{"compound": "ZnPdPt2O6", "space_group": "Cmmm", "method": "r2SCAN + SOC", "Eg (r2SCAN+SOC) [eV]": 1.01}
{"compound": "C18H18Cl2N2O2", "space_group": "P-1", "method": "r2SCAN + SOC", "Eg (r2SCAN+SOC) [eV]": 3.02}
{"compound": "Rb2CaThSe4", "space_group": "P2/m", "method": "r2SCAN + SOC", "Eg (r2SCAN+SOC) [eV]": 2.31}
{"compound": "Bi3In4S10", "space_group": "P-1", "method": "r2SCAN + SOC", "Eg (r2SCAN+SOC) [eV]": 1.00}
{"compound": "SbOF3", "space_group": "P42/mnm", "method": "r2SCAN + SOC", "Eg (r2SCAN+SOC) [eV]": 2.94}
{"compound": "NaBaMoN3", "space_group": "C2/c", "method": "r2SCAN + SOC", "Eg (r2SCAN+SOC) [eV]": 1.47}
{"compound": "AgHgPS4", "space_group": "Pc", "method": "r2SCAN + SOC", "Eg (r2SCAN+SOC) [eV]": 1.85, "measured": "band gap = 2.63 eV (optical band gap)"}
{"compound": "SrSnF4", "space_group": "P4/mmm", "method": "r2SCAN + SOC", "Eg (r2SCAN+SOC) [eV]": 3.30}